Computed values

According to HSE, UO3 (Pm-3m) has a theoretical band gap of 3.27 eV. In experiments on UO3 (Pm-3m), the band gap is 2.17 eV (experimental value quoted from Idriss). According to HSE, Ag$_2$CdSiTeSe$_3$ (P1) has a theoretical band gap of 1.76 eV. At the r2SCAN+U level, Ti$_2$O$_3$ (Cc) shows a theoretical band gap of 1.04 eV. In the lab, Ti2O3 (phase not stated) shows a band gap of 0.2 eV (semiconducting phase below 390 K). At the r2SCAN+rVV10 level, V2Te3 (C2/m) shows a theoretical band gap of 0.32 eV. According to optB88-vdW, TiSSe (I2$_1$2$_1$2$_1$) has a theoretical band gap of 0.96 eV. According to HSE, Rb$_3$Np$_3$VS$_8$ (R-3m) has a theoretical band gap of 1.17 eV. According to HSE, Hf$_2$SiN$_4$ (Fd-3m) has a theoretical band gap of 0.00 eV. At the r²SCAN level, Sn$_3$MgS$_4$ (Pm-3m) shows a theoretical band gap of 0.00 eV. According to HSE, Sr$_4$Mg$_3$ (I4/mmm) has a theoretical band gap of 0.00 eV. According to r²SCAN, Fe$_3$NiSi (P2$_1$3) has a theoretical band gap of 0.00 eV. At the HSE level, FrBr (Fm-3m) shows a theoretical band gap of 5.01 eV. At the r²SCAN level, Sc$_3$SbSe$_2$ (C2/c) shows a theoretical band gap of 0.00 eV. At the HSE level, MnTi3S6 (P-31c) shows a theoretical band gap of 0.21 eV. According to HSE, MgGeP$_2$ (I-42d) has a theoretical band gap of 2.07 eV. In experiments on MgGeP2 (sphalerite, F-43m), the band gap is 2.0 eV. At the HSE level, SbF$_4$ (P2$_1$/c) shows a theoretical band gap of 4.89 eV. According to HSEsol, Gd$_3$Si$_7$ (Cmmm) has a theoretical band gap of 0.00 eV. According to HSE, LuInSe$_2$ (R-3m) has a theoretical band gap of 0.86 eV. At the LC-ωPBE level, TeBr$_3$ (Cm) (at 1.5 GPa) shows a theoretical band gap of 7.27 eV. At the HSE level, MgGa2SnN4 (Pmn21) shows a theoretical band gap of 2.56 eV. According to r²SCAN, K3IrO5 (Immm) has a theoretical band gap of 0.00 eV. According to G0W0@HSE06, Na2Be4(B2O5)(BO3)2 (P1) (on the r2SCAN structure) has a theoretical band gap of 9.02 eV. According to r2SCAN+SOC, Y$_3$Rh$_2$Pt (P4/mmm) (lattice parameters set to Sc$_3$Rh$_2$Pt values) has a theoretical band gap of 0.00 eV. According to HSE, Sr$_2$GaBiAs (P2$_1$/m) has a theoretical band gap of 0.00 eV. At the HSE level, WMo$_2$Te$_2$Se$_4$ (P3m1) shows a theoretical band gap of 0.87 eV. According to r²SCAN, ScZnSn$_2$ (P4/mmm) has a theoretical band gap of 0.00 eV. At the PBEsol0 level, NaBaAgHfS$_4$ (P-42c) shows a theoretical band gap of 3.26 eV. According to HSE, ScAsS (Pnma) has a theoretical band gap of 0.47 eV. At the HSE level, Li$_4$SBr$_2$ (P4$_1$22) shows a theoretical band gap of 4.19 eV. At the HSE level, BaSrZn2O2Se2 (P3m1) shows a theoretical band gap of 3.14 eV. According to r²SCAN, Pa$_6$C$_5$H (C2/m) has a theoretical band gap of 0.00 eV. At the HSE06+D3 level, beta-GaSe shows a theoretical band gap of 1.66 eV. In experiments on GaSe (P63/mmc), the band gap is 2.0 eV. According to HSE, Rb$_2$NbO$_2$F$_3$ (Pnma) has a theoretical band gap of 4.70 eV.